{"formula": "orthorhombic Cu₃PdBa₂Sb₄", "sg": "C222, #21", "xc": "HSEsol", "remark": "doubtful", "DOS within ~0.4 eV of E_F [states/eV per atom]": 0.309}
{"formula": "Pb2GeSi", "sg": "I212121", "xc": "MS1", "DOS within ~0.4 eV of E_F [states/eV per atom]": 0.182}
{"formula": "AlB2-type ZrB₂", "case": "point defect Ag(Zr), 1 out of 8", "xc": "BLYP", "DOS within ~0.4 eV of E_F [states/eV per atom]": 0.164}
{"formula": "rhombohedral SnRu₂Mn", "sg": "R3̄m, #166", "xc": "rev-vdW-DF2", "DOS within ~0.4 eV of E_F [states/eV per atom]": 0.644, "largest local spin magnetic moment μ_spin [Bohr magnetons]": 3.122, "experiment": "SnRu2Mn (Fm-3m): ordered moment 3.4 μB (for Mn, 15 K, neutron powder diffraction)"}
{"formula": "tetragonal SnAlGa₅", "sg": "P4/mmm, #123", "case": "neutral point defect Hᵢ, 28 atoms per supercell", "xc": "HSE", "DOS within ~0.4 eV of E_F [states/eV per atom]": 0.315}
{"formula": "monoclinic W₅NbTaAl", "sg": "Pm, #6", "xc": "HSE", "DOS within ~0.4 eV of E_F [states/eV per atom]": 0.455, "mixing enthalpy with respect to Pm AlTa₂W₅ and Pm AlNb₂W₅ [meV/atom]": -0.415}
{"formula": "Ti2C", "sg": "P-62m", "xc": "GGA-PBEsol", "DOS within ~0.4 eV of E_F [states/eV per atom]": 0.712}
{"formula": "orthorhombic AlAgSc", "sg": "Amm2, #38", "xc": "HSE", "DOS within ~0.4 eV of E_F [states/eV per atom]": 0.521}
{"formula": "orthorhombic TlFe₂Te₃", "sg": "Cmcm, #63", "xc": "v2-sregTM", "DOS within ~0.4 eV of E_F [states/eV per atom]": 0.661, "spin polarization near E_F [%]": -0.61, "largest local spin magnetic moment μ_spin [Bohr magnetons]": 2.085}
{"formula": "triclinic Al₃AgCu₃", "sg": "P1, #1", "case": "ordered, space group P1, 50% unlike pairs", "xc": "DFT-LDA", "DOS within ~0.4 eV of E_F [states/eV per atom]": 0.294}
{"formula": "hexagonal SnPdHf", "sg": "P6₃mc, #186", "case": "neutral point defect Hᵢ, 36 atoms per supercell", "xc": "GGA-PBEsol", "DOS within ~0.4 eV of E_F [states/eV per atom]": 0.269}
{"formula": "triclinic Pt₃PdSi₄", "sg": "P1̄, #2", "case": "uniaxial strain ∥ [100]: -3%", "xc": "AM05", "DOS within ~0.4 eV of E_F [states/eV per atom]": 0.255}